DFT results

Calculations on orthorhombic Ba₂IrPtIn₄ (space group Amm2) with r2SCAN yield an elastic stiffness constant C44 of 25.0 GPa, an elastic stiffness constant C55 of 27.0 GPa and an elastic stiffness constant C66 of 48.8 GPa.

Calculations on the complex formed by a missing C atom and P at the C position in 4H-SiC with HSE06 yield a μ_spin(q = +3) of 0 Bohr magnetons, a μ_spin(q = +2) of 1 Bohr magnetons, a μ_spin(q = +1) of 0 Bohr magnetons and a μ_spin(q = -1) of 0 Bohr magnetons.

With r2SCAN, we obtain for rhombohedral Hf₄NbC₅ (space group R3̄m) an average volume per atom of 12.2 Å^3/atom.

With r²SCAN+rVV10, we obtain for orthorhombic Nb₂Se₂IBr (space group Imm2) an electron occupation of the 4p subshell per bromine atom of 5.3 and an occupied Br 4p band center relative to the valence band maximum of -4.16 eV.

With r²SCAN shifted to the HSE06 gap + spin-orbit coupling, we obtain for rhombohedral TeSe₂O₆ (space group R3) a refractive index in the long-wavelength limit of 2.24, a high-frequency dielectric constant ε∞ of 5.04, a n at 589 nm of 2.51, an optical birefringence (λ → ∞) of 0.221, an optical anisotropy Δn (589 nm) of 0.444 and a direct-transition absorption onset at α = 1 × 10⁴ cm⁻¹ of 2.02 eV.

Calculations on rhombohedral RbBaF₃ (space group R3c) with r2SCAN yield a lowest optical-branch frequency at the BZ center (negative for an imaginary mode) of 76.33 cm^-1.

Calculations on a (100)-oriented surface of tetragonal Zr₂₁S₈ (space group I4/m) (outermost layer Zr, subsurface S) with r2SCAN yield a surface energy σ of 1.71 J m-2.

With r2SCAN, we obtain for orthorhombic ordered Mg₀.₂Zn₀.₈ (space group Cmcm) (remark: metallic, and in good metals electrons carry most of the heat) a B/G ratio of 2.53, a vl of 4.23 km/s, a transverse speed of sound of 2.15 km/s, an average speed of sound of 2.41 km/s, a Debye characteristic temperature of 287 K and a minimum lattice contribution to the thermal conductivity of 0.76 W/(m·K).

With PBEsol, we obtain for tetragonal CaPtN (space group P4₂/mmc) an average volume per atom of 16.4 Å^3/atom.

With HSE06, we obtain for rhombohedral TlCu₂AsCl₆ (space group R3̄) a theoretical lowest direct bandgap of 3.11 eV, a theoretical Eg^SOC of 2.94 eV and a theoretical direct gap Eg,dir with spin-orbit coupling included of 3.01 eV.

With PBEsol, we obtain for tetragonal MgCdZn₂O₄ (space group I4̄2m) a lowest optical-branch frequency at the BZ center (negative for an imaginary mode) of 105.5 cm^-1.

Calculations on tetragonal Zn₂GeSiP₄ (space group I4̄) with r2SCAN yield a maximum phonon wavenumber of 488 cm^-1, a highest Γ-point LO phonon wavenumber of 487 cm^-1, an average phonon frequency of 267 cm^-1, a Debye temperature from the mean lattice vibrational frequency of 512 K, a largest phonon DOS gap of 61 cm^-1 and a zero-point energy of 49.6 meV atom⁻¹.

Calculations on monoclinic Ir₂Zn₅ (space group C2/c) with r2SCAN yield an unscreened intraband plasma energy of 4.13 eV, a minimum unscreened plasma energy over polarizations of 3.21 eV, an energy of the lowest plasmon mode of 16.38 eV, a negative of the ratio of the real to the imaginary part of the permittivity at 633 nm of 0.07, a solar absorptance at zero transmittance of 42 % and a light transmittance τv of a 10 nm layer of 25 %.

With r2SCAN, we obtain for orthorhombic CaPdSi (space group Pnma) an imaginary part of the interband dielectric function at 0.5 eV of 64, an imaginary part of the interband dielectric function at 0.75 eV of 45, an imaginary part of the interband dielectric function at 1 eV of 28, an imaginary part of the interband dielectric function at 1.25 eV of 24, an imaginary part of the interband dielectric function at 1.5 eV of 14 and an imaginary part of the interband dielectric function at 2 eV of 7.3.

With r2SCAN, we obtain for monoclinic PtAgAu₃ (space group C2/c) an EFG Vzz (Ag) of -1.94 ×10²¹ V/m² and a ηQ(Ag) of 0.46.

Calculations on hexagonal MoCoP₂ (space group P6₃/mmc) with r2SCAN yield a reflectance at a wavelength of 450 nm of 51 %, a reflectance at a wavelength of 550 nm of 44 %, a reflectance at a wavelength of 633 nm of 50 % and a reflectance at a wavelength of 650 nm of 50 %.

With r2SCAN, we obtain for the 119Sn Mössbauer spectrum of orthorhombic La₄Ni₃Sn (space group Pmm2) a δ(Sn) relative to CaSnO₃ or SnO₂ of 1.84 mm/s, a quadrupolar splitting for Sn of -0.34 mm/s, an EFG Vzz (Sn) of 3.69 ×10²¹ V/m² and a ηQ(Sn) of 0.85.

Calculations on tetragonal Ti₂ON (space group P4/mmm) with r2SCAN yield an average volume per atom of 9.6 Å^3/atom.

With r2SCAN, we obtain for rhombohedral LiCuNb₂O₆ (space group R3) a me* of 1.60 m_0.

With r2SCAN, we obtain for hexagonal Cr₂ZnC (space group P6₃/mmc) an imaginary part of the interband dielectric function at 0.5 eV of 32, an imaginary part of the interband dielectric function at 0.75 eV of 32, an imaginary part of the interband dielectric function at 1 eV of 22, an imaginary part of the interband dielectric function at 1.25 eV of 26, an imaginary part of the interband dielectric function at 1.5 eV of 23 and an imaginary part of the interband dielectric function at 2 eV of 25.

In the lab, CoSn2 (I4/mcm) shows a volume of 18.42 Å³/atom (diffraction). With PBEsol, we obtain for CoSn2 (space group I4/mcm) an average volume per atom of 17.7 Å^3/atom.

Calculations on monoclinic La₆BiSb₂Se₃ (space group C2/m) with r²SCAN+rVV10 yield a total DOS at the Fermi energy calculated with SOC of 0.45 per eV per atom.

Calculations on C13H11NO (space group P-1) with r²SCAN+rVV10 yield an electron occupation of the 2p subshell per nitrogen atom of 3.8 and an occupied N 2p band center relative to the valence band maximum of -5.90 eV.

Calculations on orthorhombic Sc₇Pt₂Te₂ (space group Imm2) with r2SCAN yield a net magnetization of 0.034 T and a spin polarization of the density of states at the Fermi level of 7 %.